Calculated properties

According to r²SCAN, hexagonal Sn₃NiY₃Ge₂ (space group P6̄2m, hexagonal) has an energy above hull of 108 meV/atom, a cohesive energy of 4.47 eV/atom, a states at Fermi level of 0.55 per eV per atom, an unenhanced Sommerfeld coefficient of 11.70 mJ/(mol K²), a density of 6.88 g/cm³ and a formation energy with spin-orbit coupling of -0.627 eV/atom.

At the r2SCAN+rVV10 level, rhombohedral La₃As₂ (space group R3̄m, rhombohedral) shows an energy above hull of 59 meV/atom, a cohesive energy of 5.17 eV/atom, a states at Fermi level of 0.33 per eV per atom, an unenhanced Sommerfeld coefficient of 3.85 mJ/(mol K²) and a density of 5.70 g/cm³.

According to r²SCAN, monoclinic In₂Ag₂SiS₆ (space group Cc, monoclinic) has an isochoric heat capacity (50 K) of 90 J/(mol K), an isochoric heat capacity (100 K) of 155 J/(mol K), an isochoric heat capacity (200 K) of 221 J/(mol K), an isochoric heat capacity (298 K) of 246 J/(mol K), an isochoric heat capacity (600 K) of 266 J/(mol K) and an isochoric heat capacity (1000 K) of 272 J/(mol K).

At the r²SCAN level, orthorhombic PtMg₅Y (space group Cmcm, orthorhombic) shows an energy above hull of 3 meV/atom, a cohesive energy of 3.06 eV/atom, a states at Fermi level of 0.41 per eV per atom, an unenhanced Sommerfeld coefficient of 6.79 mJ/(mol K²), a density of 4.38 g/cm³ and a formation energy with spin-orbit coupling of -0.428 eV/atom.

At the r2SCAN+rVV10 level, glassy La₀.₅Hf₀.₃₆Bi₀.₁₄O₁.₆₈ (remark: a learned potential made the glass) shows a vibrational entropy at 300 K of 2.99 k_B per atom and a zero-point energy of 55.1 meV/atom.

At the self-consistent phonons (a learned potential corrected by r2SCAN+rVV10, on DFT's structure as the potential relaxed it when warm) level, kesterite-type ZnAg₂GeS₄ (temperature: 300) shows a vibrational free energy at 300 K by SCPH in a potential corrected to r2SCAN of -23.0 meV per atom, a vibrational entropy at 300 K by SCPH in a potential corrected to r2SCAN of 276.0 J/(mol K), a temperature from which it is stable by SCPH in a potential corrected to r2SCAN of 0.0 K and an anharmonicity σ, without zero-point motion, at 300 K by SCPH in a potential corrected to r2SCAN of 0.28. Measurements on ZnAg2GeS4 (phase not stated) find a standard entropy of 336.3 J/(mol K) (298 K).

At the r²SCAN level, orthorhombic Sn₅Zn₆Ca₃ (space group Pmmn, orthorhombic) shows an energy above hull of 66 meV/atom, a cohesive energy of 2.57 eV/atom, a states at Fermi level of 0.29 per eV per atom, an unenhanced Sommerfeld coefficient of 9.7 mJ/(mol K²), a density of 5.82 g/cm³ and a formation energy with spin-orbit coupling of -0.331 eV/atom.

At the r²SCAN level, monoclinic Ag₃P₁₁ (space group Cm, monoclinic) shows a vibrational entropy (50 K) of 46 J/(mol K), a vibrational entropy (100 K) of 126 J/(mol K), a vibrational entropy (200 K) of 269 J/(mol K), a vibrational entropy (298 K) of 381 J/(mol K), a vibrational entropy (600 K) of 605 J/(mol K) and a vibrational entropy (1000 K) of 778 J/(mol K).

According to PBEsol+DMFT, Cr3IrN (space group Pm-3m) has an electronic heat capacity coefficient γ of 28.705 mJ/(mol K²).

At the r²SCAN level, rock salt YAs shows a mean linear thermal expansion coefficient at 300 K of 9.625 10⁻⁶/K, a mean Grüneisen parameter at 300 K of 1.480, a heat capacity at constant pressure at 300 K of 48.12 J/(mol K) and an entropy at 298.15 K of 67.60 J/(mol K).

At the PBEsol+DMFT level, orthorhombic PbTiZrO₂ (space group Cmcm, orthorhombic) shows an electronic heat capacity coefficient γ of 31.580 mJ/(mol K²).

According to r²SCAN, orthorhombic Ca₅Ba₆ (space group Immm, orthorhombic) has an energy above hull of 61 meV/atom, a cohesive energy of 2.00 eV/atom, a states at Fermi level of 0.74 per eV per atom, an unenhanced Sommerfeld coefficient of 19.1 mJ/(mol K²) and a density of 2.72 g/cm³.

At the r²SCAN level, β-Li3PO4 (space group Pmn21) shows a vibrational entropy (50 K) of 3.2 J/(mol K), a vibrational entropy (100 K) of 16.8 J/(mol K), a vibrational entropy (200 K) of 59.2 J/(mol K), a vibrational entropy (298 K) of 103.2 J/(mol K), a vibrational entropy (600 K) of 210.4 J/(mol K) and a vibrational entropy (1000 K) of 303.2 J/(mol K). Experiment gives Li3PO4 (orthorhombic) a standard entropy of 105 J/(mol K).

At the r2SCAN, harmonic, at constant volume level, hexagonal InMg₂N (space group P6₃/mmc, hexagonal) shows a harmonic heat capacity at 298 K by r2SCAN of 82.8 J/(mol K).

At the PBEsol+DMFT level, VCo2Ga (space group Fm-3m) shows an electronic heat capacity coefficient γ of 36.992 mJ/(mol K²).

At the r²SCAN level, orthorhombic ZnSb (space group Pbca) shows an isochoric heat capacity (50 K) of 22.4 J/(mol K), an isochoric heat capacity (100 K) of 38.2 J/(mol K), an isochoric heat capacity (200 K) of 46.4 J/(mol K), an isochoric heat capacity (298 K) of 48.2 J/(mol K), an isochoric heat capacity (600 K) of 49.4 J/(mol K) and an isochoric heat capacity (1000 K) of 49.8 J/(mol K). In experiments on it, the heat capacity is 52.4 J/(mol K) (290 to 373 K, mean over 17-100 C).

According to r²SCAN, tetragonal BiAu₂Ag (space group P4/mmm, tetragonal) has an energy above hull of 116 meV/atom, a cohesive energy of 2.93 eV/atom, a states at Fermi level of 0.36 per eV per atom, an unenhanced Sommerfeld coefficient of 3.44 mJ/(mol K²), a density of 14.35 g/cm³ and a formation energy with spin-orbit coupling of 0.110 eV/atom.

According to r²SCAN, monoclinic Bi₂Ni₂Ba (space group C2/m, monoclinic) has an energy above hull of 104 meV/atom, a cohesive energy of 3.56 eV/atom, a states at Fermi level of 0.73 per eV per atom, an unenhanced Sommerfeld coefficient of 8.60 mJ/(mol K²), a density of 9.05 g/cm³ and a formation energy with spin-orbit coupling of -0.344 eV/atom.

According to r²SCAN, Cu₃Sn with 15 of 30 Cu atoms replaced by Au and 5 of 10 Sn atoms by In has a volume change on forming from the elements of -6.42 %, a heat of formation of -0.0673 eV/atom and an energy above competing phases of 0.065 eV/atom.

According to harmonic phonons (r2SCAN+U, with PBEsol+U's Born charges), Rb6MnInO6 (space group P21) has a ratio of the lowest phonon gap's upper edge to its lower (1 if there is no gap) by r2SCAN+U of 1.05, a zero-point energy by r2SCAN+U of 37.8 meV per atom, a vibrational entropy at 298 K by r2SCAN+U of 489 J/(mol K) and a harmonic heat capacity at 298 K by r2SCAN+U of 312 J/(mol K).

According to r²SCAN, tetragonal Cu₂ZrSc₃ (space group P4mm, tetragonal) has an energy above hull of 79 meV/atom, a cohesive energy of 4.38 eV/atom, a states at Fermi level of 0.98 per eV per atom, an unenhanced Sommerfeld coefficient of 13.92 mJ/(mol K²) and a density of 5.01 g/cm³.

At the r²SCAN level, amorphous W68Si32 (remark: a learned potential made the glass) shows a vibrational entropy at 300 K of 3.81 k_B per atom and a zero-point energy of 37.7 meV/atom.

At the r²SCAN level, orthorhombic Sn₇Pd₂La₃ (space group Cmmm, orthorhombic) shows an energy above hull of 10 meV/atom, a cohesive energy of 4.33 eV/atom, a states at Fermi level of 0.33 per eV per atom, an unenhanced Sommerfeld coefficient of 9.5 mJ/(mol K²), a density of 7.74 g/cm³ and a formation energy with spin-orbit coupling of -0.758 eV/atom.

According to PBEsol+DMFT, hexagonal Bi₂FeTi₃Sc₃ (space group P6̄2m, hexagonal) has an electronic heat capacity coefficient γ of 47.727 mJ/(mol K²).

At the PBEsol+DMFT level, orthorhombic NbB (space group Pnma, orthorhombic) shows an electronic heat capacity coefficient γ of 1.100 mJ/(mol K²). In experiments on NbB (Cmcm), the Sommerfeld coefficient is 1.39 mJ/(mol K²) (roughly).

According to r²SCAN, cubic CoFe₁₂Ge₃ (space group Pm3̄m, cubic) has an isochoric heat capacity (50 K) of 77 J/(mol K), an isochoric heat capacity (100 K) of 216 J/(mol K), an isochoric heat capacity (200 K) of 334 J/(mol K), an isochoric heat capacity (298 K) of 368 J/(mol K), an isochoric heat capacity (600 K) of 390 J/(mol K) and an isochoric heat capacity (1000 K) of 397 J/(mol K).

At the PBEsol+DMFT level, orthorhombic Sn₃Fe₃V₂ (space group Pmmm, orthorhombic) (at the lattice parameters of Mn₂Fe₃Sn₃) shows an electronic heat capacity coefficient γ of 123.36 mJ/(mol K²).

At the r²SCAN level, tetragonal Pt₄NiBa₂Ge₃ (space group P4̄m2, tetragonal) shows an energy above hull of 102 meV/atom, a cohesive energy of 4.98 eV/atom, a states at Fermi level of 0.53 per eV per atom, an unenhanced Sommerfeld coefficient of 12.4 mJ/(mol K²), a density of 10.82 g/cm³ and a formation energy with spin-orbit coupling of -0.652 eV/atom.

At the r²SCAN level, monoclinic Cu₂Ni₃Hf₂ (space group C2/m, monoclinic) shows an energy above hull of 77 meV/atom, a cohesive energy of 5.23 eV/atom, a states at Fermi level of 0.70 per eV per atom, an unenhanced Sommerfeld coefficient of 11.55 mJ/(mol K²), a density of 11.36 g/cm³ and a formation energy with spin-orbit coupling of -0.313 eV/atom.

At the r²SCAN level, tetragonal Cu₂YLaO₂S₂ (space group P4mm, tetragonal) shows a vibrational entropy (50 K) of 30.4 J/(mol K), a vibrational entropy (100 K) of 85.6 J/(mol K), a vibrational entropy (200 K) of 178.4 J/(mol K), a vibrational entropy (298 K) of 245.6 J/(mol K), a vibrational entropy (600 K) of 376.0 J/(mol K) and a vibrational entropy (1000 K) of 476.0 J/(mol K).

According to r²SCAN, BaYMn2S5 (space group P4/mmm) has an energy above hull of 69 meV/atom, a cohesive energy of 4.73 eV/atom, a states at Fermi level of 0.09 per eV per atom, an unenhanced Sommerfeld coefficient of 1.98 mJ/(mol K²) and a density of 4.13 g/cm³.

At the r2SCAN, harmonic, at constant volume level, hexagonal Pt₃Mg₂O₈ (space group P6₃mc, hexagonal) shows a harmonic heat capacity at 298 K by r2SCAN of 233 J/(mol K).